Computed values

HSE06 gives CaN2Sn (I-42d) a computed smallest direct gap of 2.336 eV. When CaN2Sn (R-3m) is measured, the band gap is 2.3 eV (UV-vis diffuse reflectance).

HSE06 gives PdSiSe<sub>3</sub> (C2/m, no. 12) (-2% uniaxial strain parallel to [100]) a computed smallest direct gap of 2.073 eV.

HSE06 gives ScAgSe2 (R3m) (+3% uniaxial strain along [0001], other dimensions held) a computed smallest direct gap of 2.182 eV.

evGW@r²SCAN gives HgSb<sub>2</sub>Se<sub>2</sub>Cl<sub>2</sub> (C2/m, no. 12) (under biaxial strain of +1.6% in the (001) plane) a computed smallest direct gap of 1.998 eV.

HSE06 gives Cd<sub>4</sub>MgHgSe<sub>4</sub>Te<sub>2</sub> (Pmm2, no. 25) (under 6 GPa pressure) a computed smallest direct gap of 1.380 eV.

PBEsol predicts that SrGeN2 (I-42d) has a computed smallest direct gap of 2.641 eV.

HSE06 gives K<sub>2</sub>Cd<sub>2</sub>OSe<sub>2</sub> (C2/m, no. 12) (under biaxial strain of +3% in the (010) plane) a computed smallest direct gap of 2.068 eV, an energy relative to the unstrained cell of 7.638 meV/atom and a mean in-plane stress, positive in tension of 1.520 GPa.

r2SCAN gives B<sub>3</sub>PAsSb (Imm2, no. 44) a computed smallest direct gap of 0.683 eV.